First-principles data

When monoclinic Ca8Pt2In in C2/m, No. 12 is calculated with r2SCAN (remark: metallic, and in good metals electrons carry most of the heat), the bulk over shear modulus is 3.04, the longitudinal sound speed is 3.43 km/s, the transverse sound speed is 1.64 km/s, the mean sound speed is 1.84 km/s, the Debye temperature is 175 K and the minimum lattice thermal conductivity is 0.38 W/(m K).
When rhombohedral VMnCo4Si2 in R-3m, No. 166 is calculated with r2SCAN (remark: metallic, and in good metals electrons carry most of the heat), the bulk over shear modulus is 1.92, the longitudinal sound speed is 7.26 km/s, the transverse sound speed is 4.02 km/s, the mean sound speed is 4.48 km/s, the Debye temperature is 599 K and the minimum lattice thermal conductivity is 1.7 W/(m K).
When hexagonal InNb3S6 in P6_3/mcm, No. 193 is calculated with r2SCAN (remark: metallic, and in good metals electrons carry most of the heat), the bulk over shear modulus is 1.24, the longitudinal sound speed is 4.36 km/s, the transverse sound speed is 2.72 km/s, the mean sound speed is 3.00 km/s, the Debye temperature is 329 K and the minimum lattice thermal conductivity is 0.74 W/(m K).
We ran r2SCAN on orthorhombic Ba3AgAu2 in Cmmm, No. 65 (remark: metallic, and in good metals electrons carry most of the heat) and found that its bulk over shear modulus is 2.41, its longitudinal sound speed is 2.55 km/s, its transverse sound speed is 1.32 km/s, its mean sound speed is 1.48 km/s, its Debye temperature is 138 K and its minimum lattice thermal conductivity is 0.29 W/(m K).
When tetragonal Zr2Pt9In in P4/mmm, No. 123 is calculated with r2SCAN (remark: metallic, and in good metals electrons carry most of the heat), the bulk over shear modulus is 2.52, the longitudinal sound speed is 4.49 km/s, the transverse sound speed is 2.28 km/s, the mean sound speed is 2.56 km/s, the Debye temperature is 301 K and the minimum lattice thermal conductivity is 0.79 W/(m K).
We ran r2SCAN on LaIr4Ga6 in P-6m2 (remark: metallic, and in good metals electrons carry most of the heat) and found that its bulk over shear modulus is 3.48, its longitudinal sound speed is 4.34 km/s, its transverse sound speed is 1.98 km/s, its mean sound speed is 2.23 km/s, its Debye temperature is 259 K and its minimum lattice thermal conductivity is 0.70 W/(m K).
We ran r2SCAN on tetragonal Ca2Ni3PdGe4 in P-4m2, No. 115 (remark: metallic, and in good metals electrons carry most of the heat) and found that its bulk over shear modulus is 2.67, its longitudinal sound speed is 4.92 km/s, its transverse sound speed is 2.46 km/s, its mean sound speed is 2.76 km/s, its Debye temperature is 321 K and its minimum lattice thermal conductivity is 0.84 W/(m K).
When rhombohedral SrGe2 in R-3m, No. 166 is calculated with r2SCAN (remark: metallic, and in good metals electrons carry most of the heat), the bulk over shear modulus is 1.43, the longitudinal sound speed is 4.48 km/s, the transverse sound speed is 2.70 km/s, the mean sound speed is 2.98 km/s, the Debye temperature is 300 K and the minimum lattice thermal conductivity is 0.63 W/(m K).
We ran r2SCAN on tetragonal Sr2Ti2SbAsOF2 in I4mm, No. 107 and found that its bulk over shear modulus is 1.68, its longitudinal sound speed is 5.15 km/s, its transverse sound speed is 2.97 km/s, its mean sound speed is 3.29 km/s, its Debye temperature is 369 K and its minimum lattice thermal conductivity is 0.87 W/(m K).
In the lab, TaSe2 (1T, commensurate CDW (star-of-David), triclinic AC stacking, P-1) shows a Debye temperature of 206 K (single crystal, calorimetric, specific heat). We ran r2SCAN+rVV10 on 4Ha-TaSe2 (remark: metallic, and in good metals electrons carry most of the heat) and found that its bulk over shear modulus is 1.65, its longitudinal sound speed is 3.17 km/s, its transverse sound speed is 1.83 km/s, its mean sound speed is 2.03 km/s, its Debye temperature is 215 K and its minimum lattice thermal conductivity is 0.48 W/(m K).
We ran r2SCAN on tetragonal Ba3Y2F12 in P4/mbm, No. 127 and found that its bulk over shear modulus is 2.66, its longitudinal sound speed is 4.24 km/s, its transverse sound speed is 2.12 km/s, its mean sound speed is 2.38 km/s, its Debye temperature is 283 K and its minimum lattice thermal conductivity is 0.75 W/(m K).
We ran r2SCAN on tetragonal Cu5Zn2Ga in I4/mmm, No. 139 (remark: metallic, and in good metals electrons carry most of the heat) and found that its bulk over shear modulus is 3.31, its longitudinal sound speed is 4.76 km/s, its transverse sound speed is 2.21 km/s, its mean sound speed is 2.49 km/s, its Debye temperature is 321 K and its minimum lattice thermal conductivity is 0.96 W/(m K).
When Ti5Ru4Pd in P4/mmm is calculated with r2SCAN (remark: metallic, and in good metals electrons carry most of the heat), the bulk over shear modulus is 2.41, the longitudinal sound speed is 6.25 km/s, the transverse sound speed is 3.23 km/s, the mean sound speed is 3.62 km/s, the Debye temperature is 440 K and the minimum lattice thermal conductivity is 1.2 W/(m K).
When Ta2FePtSn2 in I-42d is calculated with r2SCAN, the bulk over shear modulus is 2.23, the longitudinal sound speed is 4.81 km/s, the transverse sound speed is 2.55 km/s, the mean sound speed is 2.85 km/s, the Debye temperature is 319 K and the minimum lattice thermal conductivity is 0.78 W/(m K).
We ran r2SCAN on Pt5TlAs in P4/mmm (remark: metallic, and in good metals electrons carry most of the heat) and found that its bulk over shear modulus is 3.77, its longitudinal sound speed is 3.91 km/s, its transverse sound speed is 1.73 km/s, its mean sound speed is 1.95 km/s, its Debye temperature is 227 K and its minimum lattice thermal conductivity is 0.63 W/(m K).
Experiment gives Tl2Ba2CuO6 (phase not stated) a Debye temperature of 240 K (calorimetric). We ran r2SCAN on Tl-2201 (Tl2Ba2CuO6) in I4/mmm, No. 139 and found that its bulk over shear modulus is 2.00, its longitudinal sound speed is 4.16 km/s, its transverse sound speed is 2.28 km/s, its mean sound speed is 2.54 km/s, its Debye temperature is 300 K and its minimum lattice thermal conductivity is 0.76 W/(m K).
When monoclinic Pb3ZrTi2O9 in Cm, No. 8 is calculated with r2SCAN, the bulk over shear modulus is 2.22, the longitudinal sound speed is 4.19 km/s, the transverse sound speed is 2.22 km/s, the mean sound speed is 2.49 km/s, the Debye temperature is 311 K and the minimum lattice thermal conductivity is 0.85 W/(m K).
We ran r2SCAN on cubic Sr2ZrRuO6 in Fm-3m, No. 225 and found that its bulk over shear modulus is 2.08, its longitudinal sound speed is 7.09 km/s, its transverse sound speed is 3.84 km/s, its mean sound speed is 4.28 km/s, its Debye temperature is 541 K and its minimum lattice thermal conductivity is 1.5 W/(m K).
We ran r2SCAN on HfNi5Sb in P4/mmm (remark: metallic, and in good metals electrons carry most of the heat) and found that its bulk over shear modulus is 3.37, its longitudinal sound speed is 4.74 km/s, its transverse sound speed is 2.19 km/s, its mean sound speed is 2.46 km/s, its Debye temperature is 304 K and its minimum lattice thermal conductivity is 0.87 W/(m K).
When orthorhombic NbFeNiIr in Pmmm, No. 47 is calculated with r2SCAN (remark: metallic, and in good metals electrons carry most of the heat), the bulk over shear modulus is 1.96, the longitudinal sound speed is 5.62 km/s, the transverse sound speed is 3.09 km/s, the mean sound speed is 3.45 km/s, the Debye temperature is 432 K and the minimum lattice thermal conductivity is 1.2 W/(m K).
When monoclinic La6AsP2S3 in C2/m, No. 12 is calculated with r2SCAN+rVV10 (remark: metallic, and in good metals electrons carry most of the heat), the bulk over shear modulus is 1.74, the longitudinal sound speed is 5.09 km/s, the transverse sound speed is 2.91 km/s, the mean sound speed is 3.23 km/s, the Debye temperature is 322 K and the minimum lattice thermal conductivity is 0.68 W/(m K).
When orthorhombic RhPS in Pca2_1, No. 29 is calculated with r2SCAN, the bulk over shear modulus is 1.51, the longitudinal sound speed is 7.28 km/s, the transverse sound speed is 4.32 km/s, the mean sound speed is 4.79 km/s, the Debye temperature is 576 K and the minimum lattice thermal conductivity is 1.4 W/(m K).
When monoclinic AgC12N2H8Cl in C2, No. 5 is calculated with r2SCAN+rVV10, the bulk over shear modulus is 2.78, the longitudinal sound speed is 3.49 km/s, the transverse sound speed is 1.72 km/s, the mean sound speed is 1.93 km/s, the Debye temperature is 264 K and the minimum lattice thermal conductivity is 0.81 W/(m K).
We ran r2SCAN on monoclinic LaTa2O5N in P2_1, No. 4 and found that its bulk over shear modulus is 1.96, its longitudinal sound speed is 5.97 km/s, its transverse sound speed is 3.29 km/s, its mean sound speed is 3.67 km/s, its Debye temperature is 463 K and its minimum lattice thermal conductivity is 1.3 W/(m K).
When Li2SrSiTe4 in I-42m is calculated with r2SCAN+rVV10, the bulk over shear modulus is 1.95, the longitudinal sound speed is 3.38 km/s, the transverse sound speed is 1.87 km/s, the mean sound speed is 2.08 km/s, the Debye temperature is 200 K and the minimum lattice thermal conductivity is 0.41 W/(m K).
We ran r2SCAN on monoclinic Hf3Ti4Sn2 in C2/m, No. 12 (remark: metallic, and in good metals electrons carry most of the heat) and found that its bulk over shear modulus is 2.00, its longitudinal sound speed is 4.57 km/s, its transverse sound speed is 2.50 km/s, its mean sound speed is 2.79 km/s, its Debye temperature is 307 K and its minimum lattice thermal conductivity is 0.73 W/(m K).
When tetragonal Mg4Pd5Sn in P4/mmm, No. 123 is calculated with r2SCAN (remark: metallic, and in good metals electrons carry most of the heat), the bulk over shear modulus is 4.33, the longitudinal sound speed is 4.28 km/s, the transverse sound speed is 1.80 km/s, the mean sound speed is 2.03 km/s, the Debye temperature is 239 K and the minimum lattice thermal conductivity is 0.68 W/(m K).
We ran r2SCAN on Cu(IO3)2 in P21 and found that its bulk over shear modulus is 1.75, its longitudinal sound speed is 3.50 km/s, its transverse sound speed is 1.99 km/s, its mean sound speed is 2.22 km/s, its Debye temperature is 269 K and its minimum lattice thermal conductivity is 0.69 W/(m K).
When tetragonal K3Mg2H7 in I4/mmm, No. 139 is calculated with r2SCAN, the bulk over shear modulus is 1.25, the longitudinal sound speed is 5.93 km/s, the transverse sound speed is 3.69 km/s, the mean sound speed is 4.07 km/s, the Debye temperature is 498 K and the minimum lattice thermal conductivity is 1.3 W/(m K).
We ran r2SCAN on monoclinic Ti4V2In5 in P2/m, No. 10 (remark: metallic, and in good metals electrons carry most of the heat) and found that its bulk over shear modulus is 1.70, its longitudinal sound speed is 4.92 km/s, its transverse sound speed is 2.83 km/s, its mean sound speed is 3.14 km/s, its Debye temperature is 351 K and its minimum lattice thermal conductivity is 0.83 W/(m K).
We ran r2SCAN on Ag4AuIn in Cmmm (remark: metallic, and in good metals electrons carry most of the heat) and found that its bulk over shear modulus is 3.96, its longitudinal sound speed is 3.47 km/s, its transverse sound speed is 1.51 km/s, its mean sound speed is 1.70 km/s, its Debye temperature is 193 K and its minimum lattice thermal conductivity is 0.52 W/(m K).
When hexagonal TbNb6Sn6 in P6/mmm, No. 191 is calculated with r2SCAN (remark: metallic, and in good metals electrons carry most of the heat), the bulk over shear modulus is 1.54, the longitudinal sound speed is 5.24 km/s, the transverse sound speed is 3.09 km/s, the mean sound speed is 3.43 km/s, the Debye temperature is 368 K and the minimum lattice thermal conductivity is 0.83 W/(m K).